{"formula": "PdRh", "sg": "P4/mmm", "xc": "MACE-MPA-0 (machine-learned potential)", "volume [Å³/atom]": 14.7}
{"formula": "tetragonal rutile SnO2", "xc": "DFT (PBEsol)", "computed band gap [eV]": 0.88, "experiment": "band gap = 3.64 eV"}
{"formula": "LiInSe2", "sg": "R-3m", "xc": "DFT (PBEsol)", "elastic constant C33 [GPa]": 65.88, "elastic constant C44 [GPa]": 25.13, "Poisson's ratio (Hill average)": 0.225, "longitudinal speed of sound in a polycrystal [km/s]": 3.937, "transverse speed of sound in a polycrystal [km/s]": 2.344, "elastic Debye temperature [K]": 279.5, "experiment": "LiInSe2 (Pna21): Debye temperature = 265 K (calorimetric, adiabatic microcalorimetry from 2 K)"}
{"formula": "alpha-Zr", "xc": "r2SCAN meta-GGA", "volume [Å³/atom]": 23.5, "experiment": "volume = 23.28 Å³/atom (diffraction)"}
{"formula": "L12 Ni3Si", "case": "under uniaxial strain of -0.8% in the [111] direction", "xc": "DFT (PBEsol)", "remark": "doubtful", "phonon-limited resistivity at 300 K [μΩ cm]": 36.0, "experiment": "unstrained Ni3Si (Pm-3m): resistivity = 90 μΩ cm (295 K, upper end of the range 80–90 quoted in a review's table)"}
{"formula": "HfZrSe4", "sg": "R-3m", "case": "neutral Zr vacancy, 24-atom cell, from the pure elements", "xc": "PET-OMat-S (machine-learned potential)", "defect formation energy [eV]": 1.71}
{"formula": "nickeline (NiAs)", "case": "under uniaxial strain of -1.5% in the [0001] direction", "xc": "DFT (PBEsol)", "lattice constant a [Å]": 3.617, "lattice constant c [Å]": 4.867, "density [g/cm³]": 8.045, "mean distance to the nearest neighbour [Å]": 2.417, "shortest distance from Ni to its first shell of neighbours [Å]": 2.417, "longest distance from Ni to its first shell of neighbours [Å]": 2.434, "experiment": "unstrained NiAs (NiAs type, P63/mmc): a = 3.61, c = 5.03 Å; unstrained NiAs (hexagonal, P63/mmc): density = 7.77 g/cm³ (298 K)"}
{"formula": "LiPbAlS4", "sg": "I-4", "xc": "r2SCAN meta-GGA", "volume [Å³/atom]": 24.2}
{"formula": "PdAgSnSb", "sg": "P3m1", "xc": "r2SCAN meta-GGA", "lowest optical phonon at the zone centre (negative if imaginary) [cm⁻¹]": 71.70}
{"formula": "WSe2", "case": "2D form, bilayer, 180° twist, Se above a hollow site", "xc": "PBE+D3(BJ)", "binding energy of the two layers [J/m²]": 0.507}
{"formula": "AlGa2P2As", "sg": "Imm2", "xc": "GFN1-xTB (tight binding)", "lowest optical phonon at the zone centre (negative if imaginary) [cm⁻¹]": 72.62}
{"formula": "Ba3Sc2O5Cl2", "sg": "I4/mmm", "case": "temperature: 300", "xc": "r2SCAN meta-GGA", "lattice thermal conductivity in its best direction at 300 K by the Boltzmann equation in r2SCAN [W/(m K)]": 5.21, "mean lattice thermal conductivity with one isotope of each element at 300 K by the Boltzmann equation in r2SCAN [W/(m K)]": 3.91, "share of the heat-carrying phonons' scattering that is by four-phonon collisions at 300 K by the Boltzmann equation in r2SCAN [%]": 10, "free path beyond which half of the heat is carried at 300 K by the Boltzmann equation in r2SCAN [nm]": 21.5}